According to r²SCAN, Hf₂Al₆Si (C2/m, monoclinic) has a D(EF) with spin-orbit interaction of 0.41 per eV per atom and a cohesive energy Ec including the spin-orbit interaction of 4.54 eV per atom. According to r²SCAN, TaPd₉Zn₂ (P4/mmm, tetragonal) has an unscreened plasma energy of the conduction electrons of 3.92 eV, a smallest principal value of unscreened ħω_p of 2.82 eV, an opaque-surface solar absorptance α_sol of 39 %, a VLT (10 nm film) of 13 %, a spectral width of the hyperbolic regime of 0.00 eV and an average interband ε₂ between 800 and 2500 nm of 35. At the r2SCAN+rVV10 with HSE06 band edges level, a substitutional nitrogen impurity at the tellurium site (N_Te) in Ba₄In₂Te₂Se₅ (P4/mbm, tetragonal) (optimal growth conditions for forming the defect) shows a midgap formation energy of 3.44 eV. At the r2SCAN+U+rVV10 level, TlCoSbCl₆ (P312, trigonal) shows an effective mass of electrons in the (001) plane of 14 m0 and an electron m* (∥ c) of 45 m0. According to HSE06, Pb₃O₄ (lead(II,IV) oxide) (Pbam, orthorhombic) has an a of 7.147 angstrom, a cell length b of 9.944 angstrom, a c lattice constant of 3.439 angstrom, a mass per unit volume of 9.316 g/cm³, a mean nearest-neighbour (NN) spacing of 2.204 angstrom and a shortest bond length from Pb to its first coordination sphere of 2.143 angstrom. Experimentally, Pb3O4 (tetragonal, P42/mbc) has a density of 8.79 g/cm³ (293 K). At the MACE-MPA-0 (machine-learned potential) level, Li₂Al₂SeS₃ (C2, monoclinic) shows a bulk modulus B0 of 43 GPa. According to r2SCAN+rVV10 with HSE06 band edges, tetragonal AcOCl(001) with a cubic KMnF₃(100) overlayer has a band offset VBM(KMnF₃) − VBM(AcOCl) of 0.269 eV and a band offset CBM(KMnF₃) − CBM(AcOCl) of -0.345 eV. At the r2SCAN+rVV10 shifted to the HSE06 gap level, KUOS2 (P21/m) shows a refractive index at 589 nm in a direction 30° from the a axis of 1.98, a 589 nm refractive index for polarization 46° off the c-axis of 2.12 and an index of refraction for b-polarized light (589 nm) of 2.27. At the r2SCAN+rVV10 level, orthorhombic BaPd(010)/hexagonal TaB₂(101̄1) shows an ideal work of separation (W_sep) of 1.35 J/m^2, a minimum distance across the interface d_min of 2.87 angstrom and a work function difference (BaPd minus TaB₂) of -2.39 eV. According to r²SCAN, Ag₅Sn (Cmmm, orthorhombic) has a 589 nm reflectivity of 75.71 %, a real refractive index (589 nm) of 1.267 and a k at 193 nm of 1.455. According to HSE06+BSE, CaH₂ (calcium hydride) (Fm3̄m, cubic) ((001) in-plane biaxial strain of -0.5%) has a binding energy of the lowest Q = 0 exciton of 0.553 eV and a n(589 nm) with excitonic effects of 2.309. At the HSE06 level, antifluorite magnesium silicide ((111) in-plane biaxial strain of +1%) shows a calculated E_gap of 0.56 eV. In the lab, unstrained Mg2Si (Fm-3m) shows a band gap of 0.77 eV (extrapolated to 0 K).